zinc tin diphosphide (ZnSnP₂) in P-4m2, (001) in-plane biaxial strain of -1% by PBEsol on HSE06 bands + SOC -> 300 K electron mobility averaged over x, y and z 1227 cm²/(V s), average in-plane electron mobility at 300 K (strain plane) 1181 cm²/(V s), μn (300 K, normal to strain plane) 1319 cm²/(V s), p-type carrier mobility at 300 K (orientational average) 301.8 cm²/(V s), μh (strain-plane average, 300 K) 304.2 cm²/(V s), μh (300 K, perpendicular to the strained plane) 297.0 cm²/(V s); vs measured: ZnSnP2 (phase not stated): hole mobility 55 cm²/(V s) (5e+16 carriers per cm³, p-type)
GaAl2P2Sb in I-4m2, at 2 GPa by PBEsol on HSE06 bands + SOC -> 300 K electron mobility averaged over x, y and z 437.4 cm²/(V s), μn (⊥ c, T = 300 K) 594.5 cm²/(V s), electron mobility along the c axis at 300 K 123.4 cm²/(V s), p-type carrier mobility at 300 K (orientational average) 663.9 cm²/(V s), basal-plane hole mobility at 300 K 801.5 cm²/(V s), c-axis μp at 300 K 388.8 cm²/(V s)
zinc-blende boron monophosphide by PBEsol on HSE06 bands + SOC -> 300 K electron mobility averaged over x, y and z 1502 cm²/(V s), μn (∥ stress, 300 K) 1502 cm²/(V s), mean electron mobility transverse to the applied stress at 300 K 1502 cm²/(V s), p-type carrier mobility at 300 K (orientational average) 1112 cm²/(V s), longitudinal hole mobility μh (along the stress, T = 300 K) 1112 cm²/(V s), average hole mobility perpendicular to the stress at 300 K 1112 cm²/(V s); vs measured: electron mobility 40 cm²/(V s) (zincblende, 300 K, approximate), hole mobility 500 cm²/(V s) (1e+18 carriers per cm³, 295 K)
wurtzite cadmium(II) telluride, (11-20) in-plane biaxial strain of +1.5% by PBEsol on HSE06 bands + SOC -> 300 K electron mobility averaged over x, y and z 1152 cm²/(V s), average in-plane electron mobility at 300 K (strain plane) 1171 cm²/(V s), μn (300 K, normal to strain plane) 1114 cm²/(V s), p-type carrier mobility at 300 K (orientational average) 105.7 cm²/(V s), μh (strain-plane average, 300 K) 71.94 cm²/(V s), μh (300 K, perpendicular to the strained plane) 173.3 cm²/(V s); vs measured: unstrained CdTe (F-43m): hole mobility 104 cm²/(V s) (300 K); unstrained CdTe (zincblende, F-43m): electron mobility 1000 cm²/(V s) (300 K)
β-carborundum, applied [110]–[001] shear of +0.75% by PBEsol on HSE06 bands + SOC -> 300 K electron mobility averaged over x, y and z 2157 cm²/(V s), p-type carrier mobility at 300 K (orientational average) 224.3 cm²/(V s); vs measured: unstrained SiC (3C, F-43m): hole mobility 0.004 m²/(V s) (300 K); unstrained SiC (β, F-43m): electron mobility 0.1 m²/(V s) (300 K, intrinsic)